Within HSE12, Ca1 O6 Sc2 Ti1 (R3, No. 146) is found to have a calculated smallest direct gap of 5.768 eV.

C1 K1 N1 (Cc, No. 9) (under an applied pressure of 2 GPa) was studied in DD-PBE0, where its calculated smallest direct gap equals 9.460 eV and its median of the optical transition energies equals 15.51 eV.

Within HSE06 hybrid DFT, MgO2 (Pa-3) (+3% uniaxial strain along [001], other dimensions held) is found to have a calculated smallest direct gap of 6.497 eV, an energy difference ΔE with respect to the unstrained lattice of 6.422 meV per atom and an axial stress under uniaxial loading (tensile positive) of 6.978 GPa. Measurements on MgO2 (Pa-3) find an optical gap of 4.41 eV (nanostructure, UV-Vis absorption).

Within DFT (PBEsol), Ba1 Cu1 Sb1 Te3 (P21/m, No. 11) is found to have a calculated smallest direct gap of 0.428 eV.

Ga4AlAs2P3 (Imm2) was studied in DFT (PBEsol), where its calculated smallest direct gap equals 1.441 eV.

Within DFT-LDA, the (110) surface plane of Ag1 H1 S1 (Ama2, No. 40) (thickness t = 6.5 Å) is found to have a calculated smallest direct gap of 2.524 eV.

Within HSEsol, rock-salt ZnO (Fm-3m) (-0.5% uniaxial strain along [111]) is found to have a calculated smallest direct gap of 3.839 eV. Measurements on unstrained ZnO (adamantine, P63mc) find a band gap of 3.3 eV (300 K).

Hg1 Na2 Se2 (I4/mmm, No. 139) (+1.6% biaxial strain in (001), no Poisson relaxation) was studied in GW (G0W0 from r2SCAN), where its calculated smallest direct gap equals 3.216 eV.

The (010) surface plane of Mg3 S1 Se2 (Immm, No. 71) (thickness t = 10.7 Å) was studied in HISS, where its calculated smallest direct gap equals 3.816 eV.

Within DFT (PBEsol), Mg2LaTaO6 (R-3) is found to have a calculated smallest direct gap of 4.313 eV.

As1 Cu1 Li1 Rb1 (P21/m, No. 11) ((001)-plane biaxial strain: +3%) was studied in HSE06 hybrid DFT, where its calculated smallest direct gap equals 1.597 eV, its energy difference ΔE with respect to the unstrained lattice equals 6.943 meV per atom and its average in-plane stress (tensile positive) equals 1.317 GPa.

Within revTPSS, MgZn4O5 (I4/mmm) is found to have a calculated smallest direct gap of 2.400 eV. Experimentally, Zn0.8Mg0.2O (alloy, Fm-3m) has a smallest direct gap of 4.73 eV (film, abstract says band gap).

Within HSE06 hybrid DFT, Li2RaPbSe4 (I-42m) is found to have a calculated smallest direct gap of 1.712 eV and a harmonic mean of the directional hole effective masses of 0.790 m_0.

Mg1 S1 Se4 Zn4 (R3m, No. 160) was studied in DFT-LDA, where its calculated smallest direct gap equals 1.534 eV.

Within HSE06 hybrid DFT, As2 Ga3 P1 (Cmc21, No. 36) is found to have a calculated smallest direct gap of 1.721 eV.

Within HSE06 hybrid DFT, chalcostibite CuSbS2 (under an applied pressure of 8 GPa) is found to have a calculated smallest direct gap of 1.956 eV. Experiment gives CuSbS2 (Pnma) at ambient pressure a smallest direct gap of 1.6 eV (300 K, optical absorption).

As2 Ca4 Cl1 I1 (R-3m, No. 166) was studied in r2SCAN+D3(BJ)-ATM, where its calculated smallest direct gap equals 2.088 eV.

Within SCAN, Ge1 Li1 Os1 Ta1 (F-43m, No. 216) is found to have a calculated smallest direct gap of 1.779 eV.

Ge3 Mg4 Se5 Te2 (R3m, No. 160) ((0001)-plane biaxial strain: -3%) was studied in DFT-LDA, where its calculated smallest direct gap equals 1.002 eV.

Au3 Rb1 Si1 (R3m, No. 160) ((11-20)-plane biaxial strain: +0.5%) was studied in HSE06 hybrid DFT, where its calculated smallest direct gap equals 0.305 eV, its energy difference ΔE with respect to the unstrained lattice equals 0.332 meV per atom and its average in-plane stress (tensile positive) equals 0.447 GPa.

Ge1 O4 Sn1 (Pmmm, No. 47) was studied in r2SCAN+rVV10, where its calculated smallest direct gap equals 1.605 eV.

FeSi-type RuSi ((111)-plane biaxial strain: -0.75%) was studied in rSCAN, where its calculated smallest direct gap equals 0.410 eV. In experiments on unstrained RuSi (P213), the band gap is 0.26 eV (electrical transport).

Within DFT (PBEsol), Pb1 S1 Se1 Sr1 (R3m, No. 160) (constrained to the BaPbSSe lattice) is found to have a calculated smallest direct gap of 1.500 eV.

Within HSE06 hybrid DFT, Mg2Sb3As (C2) is found to have a calculated smallest direct gap of 1.385 eV.

Within mBJ, Mg4 S7 Se1 Zn4 (P3m1, No. 156) ((10-10)-plane biaxial strain: +1.5%) is found to have a calculated smallest direct gap of 3.348 eV.

Within DFT-LDA, Au1 Ba2 P1 (Fm-3m, No. 225) (+1.5% biaxial strain in (111), no Poisson relaxation) is found to have a calculated smallest direct gap of 0.784 eV.

Within HSE06+D3, C4H6N2S2Sn (Pmmn) (at 3 GPa) is found to have a calculated smallest direct gap of 4.811 eV.

La1 O4 Ta1 (I41/amd, No. 141) was studied in DD-r2SCANH, where its calculated smallest direct gap equals 7.301 eV.

N2 Sr1 Ti1 (R-3m, No. 166) was studied in HSE06 hybrid DFT, where its calculated smallest direct gap equals 1.558 eV. In experiments on N2 Sr1 Ti1 (P4/nmm), the band gap is 1.63 eV (polycrystal, optical absorption edge).

Cd5 S3 Se2 (Immm, No. 71) was studied in HSE06 hybrid DFT, where its calculated smallest direct gap equals 0.901 eV.

Within DSH, hexagonal HgO ((10-10)-plane biaxial strain: -0.75%) is found to have a calculated smallest direct gap of 3.349 eV.

Within WC, Au3 Rb1 S2 (P-3m1, No. 164) is found to have a calculated smallest direct gap of 2.276 eV.